| Formula | Symmetry | Theory | aa component of the lattice thermal conductivity tensor at 300 K (BTE with r2SCAN force constants) [W/mK] | κ$_L$ along b at 300 K (r2SCAN, phonon BTE) [W/mK] | c-axis phonon thermal conductivity κ$_{ph}$ at T = 300 K (Boltzmann transport equation, r²SCAN meta-GGA) [W/mK] | Λ at κ$_{cum}$/κ$_L$ = 0.5 (r2SCAN phonon BTE, 300 K) [nm] | Average lattice thermal conductivity κ$_L$ at 300 K without isotope scattering (Boltzmann transport equation, r2SCAN) [W/mK] | Four-phonon scattering rate of heat-carrying phonons normalized to their total rate at 300 K (Boltzmann equation, r2SCAN functional) [%] | measured |
|---|---|---|---|---|---|---|---|---|---|
| CdBeS$_2$ | I$\bar{4}$2d | r²SCAN | 9.76 | 9.76 | 7.29 | 208.4 | 9.20 | 9.3 | - |
| CsAg$_3$Hg$_2$SnAs$_4$Te$_2$Se$_{10}$ | C2 | r2SCAN+rVV10 | 0.21 | 0.21 | 0.25 | 3.3 | 0.22 | 25.0 | - |
| chalcostibite CuSbS2 | Pnma | r2SCAN+rVV10 | 3.45 | 4.73 | 2.05 | 71.5 | 3.43 | 15.5 | thermal conductivity = 1.5 W/(m K) (300 K) |
| LaCuTeS | P2$_1$/c | r²SCAN | 1.50 | 2.23 | 1.56 | 27.8 | 1.77 | 9.9 | - |